Compound	Symmetry	Functional	Result	expt.
Y2Ni2Ge	C2/c	r2SCAN	energy above hull (E_hull) 56 meV per atom; E_coh 4.90 eV per atom; density of states at the Fermi energy 0.58 per eV per atom; γ_band 6.80 mJ/(mol K²); mass density 6.74 g/cm3	-
Ni6WSb	Pmm2, orthorhombic	r2SCAN	energy above hull (E_hull) 63 meV per atom; E_coh 4.84 eV per atom; density of states at the Fermi energy 0.66 per eV per atom; γ_band 12.48 mJ/(mol K²); mass density 11.36 g/cm3; E_form (SOC) -0.035 eV per atom	-
RbPuIrO6	C2/m	r2SCAN	energy above hull (E_hull) 72 meV per atom; E_coh 4.98 eV per atom; density of states at the Fermi energy 0.17 per eV per atom; γ_band 3.60 mJ/(mol K²); mass density 7.05 g/cm3; E_form (SOC) -1.927 eV per atom	-
Ba3Pd3Ga8	Immm	r2SCAN	energy above hull (E_hull) 63 meV per atom; E_coh 3.51 eV per atom; density of states at the Fermi energy 0.26 per eV per atom; γ_band 8.5 mJ/(mol K²); mass density 6.77 g/cm3	-
Au2PdRhBa8	P2/m, monoclinic	r2SCAN	energy above hull (E_hull) 0.0 meV per atom; E_coh 3.19 eV per atom; density of states at the Fermi energy 0.47 per eV per atom; γ_band 13.2 mJ/(mol K²); mass density 5.13 g/cm3; E_form (SOC) -0.462 eV per atom	-
AgPtZrMg	F-43m, cubic	r2SCAN	energy above hull (E_hull) 102 meV per atom; E_coh 4.59 eV per atom; density of states at the Fermi energy 0.63 per eV per atom; γ_band 5.88 mJ/(mol K²); mass density 9.66 g/cm3; E_form (SOC) -0.599 eV per atom	-
AlCoNb	P-62m, hexagonal	r2SCAN	energy above hull (E_hull) 106 meV per atom; E_coh 5.26 eV per atom; density of states at the Fermi energy 0.15 per eV per atom; γ_band 1.08 mJ/(mol K²); mass density 6.92 g/cm3	-
anti-ThCr2Si2-type BiCe2O2	-	r2SCAN	energy above hull (E_hull) 0.0 meV per atom; E_coh 6.05 eV per atom; density of states at the Fermi energy 1.02 per eV per atom; γ_band 12.00 mJ/(mol K²); mass density 7.91 g/cm3; E_form (SOC) -2.875 eV per atom	-
RhV2Ti	F-43m, cubic	r2SCAN	energy above hull (E_hull) 67 meV per atom; E_coh 5.25 eV per atom; density of states at the Fermi energy 0.60 per eV per atom; γ_band 5.68 mJ/(mol K²); mass density 7.41 g/cm3	-
Zr2Ni	Pnma	r2SCAN	energy above hull (E_hull) 34 meV per atom; E_coh 5.62 eV per atom; density of states at the Fermi energy 0.73 per eV per atom; γ_band 5.16 mJ/(mol K²); mass density 7.02 g/cm3	Zr2Ni (I4/mcm): density = 7.234 g/cm³ (single crystal, 293 K); Zr2Ni (I4/mcm): Sommerfeld coefficient = 18 mJ/(mol K²) (at a low temperature, by calorimetry)
RuFeSb6	C2/m, monoclinic	r²SCAN+rVV10	energy above hull (E_hull) 38 meV per atom; E_coh 3.62 eV per atom; density of states at the Fermi energy 0.18 per eV per atom; γ_band 3.36 mJ/(mol K²); mass density 7.39 g/cm3; E_form (SOC) -0.071 eV per atom	-
Ga5Cu	P21/m, monoclinic	r2SCAN	energy above hull (E_hull) 71 meV per atom; E_coh 2.99 eV per atom; density of states at the Fermi energy 0.30 per eV per atom; γ_band 4.26 mJ/(mol K²); mass density 6.57 g/cm3	-
Mg3Y5	P4/mmm, tetragonal	r2SCAN	energy above hull (E_hull) 9 meV per atom; E_coh 3.29 eV per atom; density of states at the Fermi energy 0.87 per eV per atom; γ_band 16.32 mJ/(mol K²); mass density 3.65 g/cm3	-
Ga3InPt	P21/m, monoclinic	r2SCAN	energy above hull (E_hull) 65 meV per atom; E_coh 3.64 eV per atom; density of states at the Fermi energy 0.27 per eV per atom; γ_band 3.25 mJ/(mol K²); mass density 9.42 g/cm3; E_form (SOC) -0.310 eV per atom	-
La3PN5	I4/mcm	r2SCAN	energy above hull (E_hull) 0.0 meV per atom; E_coh 5.74 eV per atom; density of states at the Fermi energy 0.32 per eV per atom; γ_band 6.84 mJ/(mol K²); mass density 6.61 g/cm3	-
Y2NiGaGe5	Amm2	r2SCAN	energy above hull (E_hull) 35 meV per atom; E_coh 4.45 eV per atom; density of states at the Fermi energy 0.36 per eV per atom; γ_band 7.74 mJ/(mol K²); mass density 6.43 g/cm3	-